Calculated properties

At the vdW-DF-cx level, InBi (P4/nmm) shows a density of 9.15 g/cm³ and a states at Fermi level of 0.24 per eV per atom.
According to PBEsol, TlLuS2 (R-3m) has a volume of 24.0 Å³ per atom.
At the r²SCAN level, CsAg (Fm3̄m, #225) shows a formation energy of 0.17 eV per atom.
At the r²SCAN level, TaRuIrSi (Cmc2₁, #36) shows a density of 14.36 g/cm³, a cohesive energy of 7.17 eV/atom and a states at Fermi level of 0.385 per eV per atom.
At the PET-MAD-S 1.6+D3(BJ) (machine-learned potential) level, Zn₃STe₂ (I4̄m2, #119) shows a volume of 24.9 Å³ per atom.
At the HSE06 level, BaLaScHfO₆ (R3, #146) shows a calculated least direct gap of 5.82 eV and a density of 7.06 g/cm³.
At the PBEsol+DMFT at 600 K, paramagnetic level, ZnFeMoO4 (Imma) (double counting: following, kelvin: 600) shows a paramagnet's largest lasting local moment along one axis by DMFT of 4.8 μB and a largest instantaneous local moment along one axis by DMFT of 4.78 μB.
According to r2SCAN+rVV10, TlInO₂Cl₂ (P2/c, #13) has a density of 5.82 g/cm³, an energy above competing phases of 31 meV/atom and a cohesive energy of 3.52 eV/atom.
At the PBE+D3(BJ) level, an atomically thin sheet of WMoS₃Se (Cm, #8) (2 layers thick) shows a cleavage energy of 0.58 J/m².
At the HSE06 defect energies with mass action level, WSe2, doped with 10^20.7 cm⁻³ Ta, grown at 900 °C with anion share 0.6 shows a log10 of the holes per cm³ of 20.70, a log10 of the solubility per cm³ of 20.84 and a supersaturation of -0.0855 eV.
At the r2SCAN+U fit to orders, Monte Carlo level, CsCr₂F₆ (Imma, #74) shows a Curie temperature by the fit to orders of 44 K.
According to r2SCAN+U, CsMoCl4 (Cmcm) has a density of 3.10 g/cm³ and an energy above competing phases of 113 meV/atom.
At the PBE level, MgWPt₈ (P4/m, #83) shows a magnetic moment of 0.00 μB per atom.
When CaNi2 (Fd-3m) is measured, the band gap is 0 eV (a metal, no gap). At the PBEsol level, C15 CaNi₂ (Fd3̄m, #227) shows a calculated band gap of 0.00 eV.
At the PBE+D3(BJ) level, an atomically thin sheet of MnReS₄ (P1̄, #2) (layer number N = 1) shows a cleavage energy of 0.45 J/m².
At the SevenNet-l3i5 (machine-learned potential) level, AuAg₃In (R3m, #160) shows a lowest optical phonon at the zone centre (negative if imaginary) of 23.03 cm⁻¹.